DFT results

AgLi2SO4F [P-42m, no. 111]; r2SCAN; direction-averaged hole mass mh (harmonic mean): 1.403 m₀; highest phonon frequency at q = 0 for the cell used in the calculation: 1105 cm^-1
β-beryllia, free holes; HSE06 + SOC; S (300 K, doping 1e+18 cm⁻³): 638 μV/K; S (300 K, doping 1e+19 cm⁻³): 440 μV/K; S (300 K, doping 1e+20 cm⁻³): 250 μV/K; S (300 K, doping 1e+21 cm⁻³): 101 μV/K
Ga6AgMg [Cmmm, no. 65]; r2SCAN; formation energy: 0.1 eV/atom
ErCuSn [P63/mmc]; r2SCAN; ε″ (interband, 3 eV): 9.7; ε″ (interband, 5 eV): 9.7
WHgO3F2 [P2_1/m, no. 11]; r2SCAN shifted to the HSE06 gap; long-wavelength refractive index: 1.92; high-frequency dielectric constant: 3.70; index of refraction at 589 nm: 1.97; birefringence in the long-wavelength limit: 0.122; birefringence at 589 nm: 0.137; reciprocal dispersive power: 28
CaAlO4B [C2/c, no. 15]; HSE06; computed E_gap: 6.5 eV
NaCs2Sb [P6_3/mmc, no. 194]; r2SCAN+rVV10; effective mass of electrons: 0.20 m₀
MgBi2O4 [C2/m, no. 12], Bi-site vacancy (V_Bi), in the growth regime where the defect forms most readily; r2SCAN with HSE06 band edges; defect formation energy ΔHD,q (q = -3, EF = EV): 7.03 eV
NbSmNaKO5 [P4/nmm, no. 129]; r2SCAN; mean Bader atomic volume of potassium: 20.0 Å³; mean Bader atomic volume of sodium: 8.0 Å³; mean Bader atomic volume of samarium: 15.0 Å³; mean Bader atomic volume of niobium: 10.2 Å³; mean Bader atomic volume of oxygen: 15.9 Å³
Y2NiTe [Cmcm]; r2SCAN; 5p orbital population per Te atom (occupied states): 4.5; occupied Te 5p band center relative to the Fermi level: -3.83 eV
ZnBeSe2 [Pna21], at 600 K; r2SCAN; phonon frequency below which 50% of the heat is carried for a grain size of 100 nm: 62 cm^-1; phonon frequency below which 90% of the heat is carried for a grain size of 100 nm: 165 cm^-1
Y4Ga2O [P21/m]; r2SCAN; saturation magnetic polarisation Js: 0.025 T; spin polarization at the Fermi level: 24 %
Hg2GeSiAs4 [I-4], Li on Hg's site, site 2c at 0 0.5 0.25, in the growth that favours it most; r2SCAN+rVV10 with HSE06 band edges; defect formation energy at mid-gap: 0.11 eV
La2Zr2O7 [Fd-3m]; HSE06; computed Eg (direct): 5.658 eV
Ga2PdPtTi2 [P-6m2, no. 187], at 12 GPa; HSEsol; DOS near EF (about ±0.2 eV): 0.379 states/eV per atom
ZrRu(100)/TaC(100) interface, coincidence cell 2; r2SCAN+rVV10; work of separation W_sep: 5.25 J/m2; minimum interfacial distance: 2.05 Å; work function of the film minus that of the substrate: 0.437 eV
Ag2TeSeS2 [Cc, no. 9]; r2SCAN+rVV10; phonon free energy at 50 K: 24 meV atom⁻¹; phonon free energy at 100 K: 16 meV atom⁻¹; phonon free energy at 200 K: -12 meV atom⁻¹; phonon free energy at 298 K: -51 meV atom⁻¹; phonon free energy at 600 K: -214 meV atom⁻¹; phonon free energy at 1000 K: -491 meV atom⁻¹
RhSbS4 [C2/m, no. 12], free holes; HSE06 + SOC; S (900 K, doping 1e+18 cm⁻³): 720 μV/K; S (900 K, doping 1e+19 cm⁻³): 522 μV/K; S (900 K, doping 1e+20 cm⁻³): 326 μV/K; S (900 K, doping 1e+21 cm⁻³): 152 μV/K
Fr2N2O5 [Ima2, no. 46]; r2SCAN; formation energy: -1.0 eV/atom
lanthanum oxytelluride (La2O2Te) [I4/mmm, no. 139]; optB88-vdW; volume: 22 Å^3/atom [observed: volume = 22.26 Å³/atom (diffraction)]
Sr3TiO5 [P4/ncc]; r2SCAN; formation energy: -3.2 eV/atom
CsGa3Se2O6F6 [P6_3mc, no. 186]; r2SCAN; 298 K rms displacement ⟨u_c²⟩^(1/2) of oxygen atoms: 0.105 Å; rms thermal displacement of O atoms normal to the c axis at 298 K: 0.119 Å; 298 K rms displacement ⟨u_c²⟩^(1/2) of fluorine atoms: 0.135 Å; rms thermal displacement of F atoms normal to the c axis at 298 K: 0.105 Å
vertical ZnPS3/WSi2N4 heterostructure of monolayers; r2SCAN+rVV10 with HSE06 band edges (remark: this method failed a lab check: barrier for holes); valence band discontinuity ΔEv (positive if higher in the bottom layer): 1.076 eV
TaTiO4(001) surface [P2/c, no. 13], 7.5 Å thin film; r2SCAN; specific surface energy: 1.6 J/m2
BaTlBi [P3m1]; r2SCAN+rVV10; Vzz(Ba): 2.65 ×10²¹ V/m²; EFG asymmetry parameter η at the Ba site: 0.00; magnitude of the Ba quadrupole coupling constant: 15.1 MHz; highest pure quadrupole resonance frequency of barium: 7.56 MHz; Vzz(Tl): -2.99 ×10²¹ V/m²; EFG asymmetry parameter η at the Tl site: 0.00
BaSr2ZnTe4 [P2/m]; r2SCAN; minimum optical phonon frequency ω_min at the Γ point (imaginary modes negative): -49.00 cm^-1
AgLa2O4 [I4/mmm, no. 139]; r2SCAN; mean Bader atomic volume of silver: 17.1 Å³; mean Bader atomic volume of lanthanum: 18.3 Å³; mean Bader atomic volume of oxygen: 13.3 Å³
Bi2SmO4Br [P4/mmm, no. 123]; PBEsol+SOC; DOS near EF (about ±0.2 eV): 0.802 states/eV per atom; maximum local spin moment: 4.936 μ_B; maximum absolute m_orb over all atomic sites: 1.733 μ_B
Ag2ZnSnTe4 [I-4], +2.25% biaxial strain in the (001) plane; SOGGA; minimum optical phonon frequency ω_min at the Γ point (imaginary modes negative): 27.37 cm^-1
Rb2GeBr2I2 [I4/mmm], (001) surface, 9.1 Å film; PBEsol; computed E_gap: 1.0 eV
Sb2Te3(0001) covered by CaMoO4(112), coincidence cell 2; r2SCAN+rVV10 with HSE06 band edges; valence band discontinuity ΔEv (positive if higher in the film): -3.58 eV; conduction band discontinuity ΔEc (positive if higher in the film): 1.03 eV
IrMg4Ca [Pmma, no. 51]; r2SCAN; Vzz(Ca): 2.26 ×10²¹ V/m²; EFG asymmetry parameter η at the Ca site: 0.78; magnitude of the Ca quadrupole coupling constant: 2.23 MHz; highest pure quadrupole resonance frequency of calcium: 0.447 MHz